| Compound | Symmetry | System | Method | Result | experiment |
|---|---|---|---|---|---|
| FrAgPuSe3 | Cmcm, No. 63 | - | HSE06 hybrid DFT | computed band gap Eg 0.96 eV | - |
| TaRu (110) [P4/mmm]/WSe2 (0001) [P63/mmc] stack | - | - | r2SCAN+rVV10 | shortest film–substrate distance 2.67 Å; dipole-induced potential shift at the interface 0.294 eV | - |
| Y3NbRu4 (1 1 0) | P4/mmm, No. 123 | 6.9 Å film | HSE06 hybrid DFT | density of states within about 0.2 eV of the Fermi energy 0.684 states/eV per atom | - |
| Nb2Pd3Pt4 | C2/m, No. 12 | - | r2SCAN meta-GGA | optical absorption per unit volume of a small spherical particle in water between 400 and 700 nm 7.3 μm²/μm³; optical absorption per unit volume of a small spherical particle in water between 700 and 1350 nm 3.5 μm²/μm³ | - |
| ZrCuGe | P4/nmm | - | r2SCAN meta-GGA | density of states within about 0.2 eV of the Fermi energy 0.370 states/eV per atom; intraband plasma frequency ωp (isotropic average) 4.600 eV; ħω_p,ab 4.732 eV; Drude plasma energy ħω_p along the c axis 4.324 eV; directionally averaged resistivity–mean free path product 14.50 10⁻¹⁶ Ω m²; basal-plane ρλ 14.42 10⁻¹⁶ Ω m² | - |
| Pt3SeS3Te2 | P3m1, No. 156 | P3m1 order with 17% unlike pairs | r2SCAN+D3(BJ) | formation enthalpy -0.41 eV/atom | - |
| C21H30AuF6Sb | R3, No. 146 | - | r2SCAN+rVV10 | distance to the convex hull 124 meV atom⁻¹; atomisation energy per atom 4.50 eV/atom; ρ 2.35 g/cc; DFT+SOC formation energy -0.363 eV/atom | - |
| MgCdZn2TeSe3 | Pm, No. 6 | - | r2SCAN meta-GGA | computed min. direct gap 0.821 eV | - |
| Pb2O(OH)I | C2/m, No. 12 | n-type conduction | HSE06 + SOC | S (600 K, doping 1e+18 cm⁻³) -575 μV K⁻¹; S (600 K, doping 1e+19 cm⁻³) -378 μV K⁻¹; S (600 K, doping 1e+20 cm⁻³) -199 μV K⁻¹; S (600 K, doping 1e+21 cm⁻³) -76 μV K⁻¹ | - |
| Rh4Pd5Ge4 | I4/m, No. 87 | - | r2SCAN meta-GGA | reflectivity at 450 nm 50 %; reflectivity at 550 nm 53 %; reflectivity at 633 nm 54 %; reflectivity at 650 nm 54 % | - |
| CaGe(PO4)2 | C2/m, No. 12 | - | r2SCAN meta-GGA | electron band mass 0.75 m0 | - |
| KMgBi | P4/nmm | - | r2SCAN meta-GGA | electronic dielectric permittivity εel (r2SCAN meta-GGA) 8.01 | - |
| Ni2Cu5Ga | Pbam, No. 55 | - | r2SCAN meta-GGA | plasma frequency 4.74 eV; RMS Fermi velocity 6.07 ×10⁵ m/s; ρλ 14.6 ×10⁻¹⁶ Ω m²; lowest Drude plasma frequency 4.42 eV; largest principal plasma frequency 5.08 eV; product of resistivity and electron mean free path along the most favourable axis 12.9 ×10⁻¹⁶ Ω m² | - |
| CsTl2MoCl8 | P2/m, No. 10 | - | r2SCAN+U+rVV10 | computed band gap Eg 0.26 eV | - |
| ZrFe4Au | F-43m, No. 216 | -1.5% biaxial strain in the (001) plane, other dimensions held | EAM (force field) | lowest zone-centre optic mode frequency (negative when imaginary) 134.7 cm-1 | - |
| C6H7N3O2 | P21/c, No. 14 | - | r2SCAN+rVV10 | atomic volume 8.8 Å3/atom | volume 9.12 Å³/atom (200 K, diffraction) |